[HSE06@PBE] Al6Te2Se3S (space group Cm): theoretical VBM–CBM gap = 1.79 eV
[LDA] rock-salt PbSe (space group Fm-3m) (remark: doubtful): Grüneisen parameter at room temperature = 2.090; vs experiment: Grüneisen parameter 1.65 (NaCl type)
[r2SCAN+U] BiCoO3 (space group Cc, #9): theoretical direct gap E_g^dir = 1.48 eV
[r2SCAN+U] NaFe2OF5 (space group Pmc21, #26): mass per unit volume = 3.69 g/cm³
[r2SCAN+D4] IrAsTe (space group Pmn21, #31) (remark: the crystal is unstable): energy liberated on incorporation of O2 = 3.01 eV per molecule
[PBEsol] face-centered cubic Pt: D(E) averaged from about 0.4 eV below to about 0.4 eV above E_F = 1.488 states/eV per atom, VRH shear modulus G = 66.83 GPa, Hill Young's modulus E_H = 186.3 GPa, elastic stiffness constant C11 = 364.4 GPa, elastic stiffness constant C12 = 257.0 GPa, elastic stiffness constant C44 = 77.32 GPa; vs experiment: shear modulus 61 GPa (polycrystal, 291 K, pure, cast), Young's modulus 170 GPa (polycrystal, wire), C11 348.7 GPa (single crystal, 300 K, inelastic X-ray scattering), C12 251 GPa (cubic, single crystal, 298 K), C44 76 GPa (fcc)
[PBEsol] TiMo2C2 (space group Pbcn, #60): mass per unit volume = 7.71 g/cm³, D(E_F) = 0.43 per eV per atom
[r2SCAN] ScTiN2 (space group P4/nmm, #129): magnetic moment = 0.00 μB/atom
[PBEsol+DMFT at 600 K with a fixed double counting, paramagnetic] KNiCoTe2 (space group I-4m2, #119), double counting: fixed, kelvin: 600: PM-state E_gap (DMFT) = 0.0 eV, DMFT quasiparticle mass enhancement m*/m_b = 2.2, Sommerfeld coefficient γ per formula unit from DMFT = 29.8 mJ/(mol K²), largest PM-state long-lived site magnetic moment along one axis calculated with DMFT = 1.1 μ_B, highest DMFT-calculated instantaneous local moment along the quantization axis = 1.68 μ_B
[G₀W₀@r2SCAN] TbH2Br (space group R-3m) (remark: 4f levels left out): lowest direct r2SCAN+G0W0 bandgap = 3.57 eV, minimum direct gap minus fundamental gap from G0W0 on top of r2SCAN = 0.28 eV
[r2SCAN] Sc5Zr3In4N4 (space group P3m1, #156): energy relative to competing phases = 23 meV per atom, D(E_F) = 0.34 per eV per atom
[PBEsol] TiB2 (space group P6/mmm, #191), keeping the ZrB2 lattice: D(E) averaged from about 0.2 eV below to about 0.2 eV above E_F = 0.157 states/eV per atom, mean Fermi velocity ⟨v_F⟩ = 4.234 10⁵ m/s, direction-averaged Drude plasma frequency = 3.344 eV, intraband plasma frequency ω_p (E ∥ ab) = 3.378 eV, mean ρ_0 × λ over crystal directions = 24.62 10⁻¹⁶ Ω m², ρ_0λ within the basal plane = 23.70 10⁻¹⁶ Ω m²
[LDA] 211 MAX phase Nb2AlC, -1.5% (10-10) biaxial strain: D(E) averaged from about 0.2 eV below to about 0.2 eV above E_F = 0.394 states/eV per atom
[r2SCAN+U] LiMnMo2O8 (space group P-1, #2): mass per unit volume = 4.03 g/cm³, energy relative to competing phases = 19 meV per atom
[PBEsol] ThRhGe (space group Pnma, #62): average volume per atom = 19.7 Å^3/atom
[r2SCAN] NdNiBi (space group F-43m, #216): mass per unit volume = 9.54 g/cm³, energy relative to competing phases = 64 meV per atom
[vdW-DF3-opt2] PbGe2S3 (space group Ama2, #40): magnetic moment = 0.00 μB/atom
[PBEsol] InAlP2 (space group P-4m2): elastic stiffness constant C13 = 59.39 GPa, elastic stiffness constant C33 = 107.2 GPa, elastic stiffness constant C44 = 49.78 GPa, VRH Poisson's ratio = 0.287, H_V (empirical estimate) = 5.738 GPa, longitudinal sound velocity v_l (polycrystalline) = 5.847 km s⁻¹
[PBEsol] fcc Ca (space group Fm-3m): VRH Poisson's ratio = 0.300, longitudinal sound velocity v_l (polycrystalline) = 4.213 km s⁻¹, v_t (polycrystal) = 2.253 km s⁻¹, θ_D from elastic constants = 218.0 K; vs experiment: Poisson's ratio 0.3 (polycrystal, 298 K), longitudinal speed of sound 4180 m/s (α (Cu type, fcc)), transverse speed of sound 2.49 km/s, Debye temperature 229 K (calorimetric)
[r2SCAN+rVV10] Na6FeCl8 (space group Fm-3m): theoretical VBM–CBM gap = 1.25 eV
[r2SCAN] NaSr3BiO6 (space group R-3c, #167): magnetic moment = 0.00 μB/atom
[GW (G₀W₀@PBE)] antifluorite K2S: theoretical VBM–CBM gap = 4.06 eV
[r2SCAN] ScPt2Ga (space group P63/mmc, #194): ΔE_f = -1.11 eV atom⁻¹
[PBE+D3(BJ)] GaAlN2 (space group P3m1, #156), under uniaxial strain of +2% in the [0001] direction: theoretical minimum direct band gap = 2.681 eV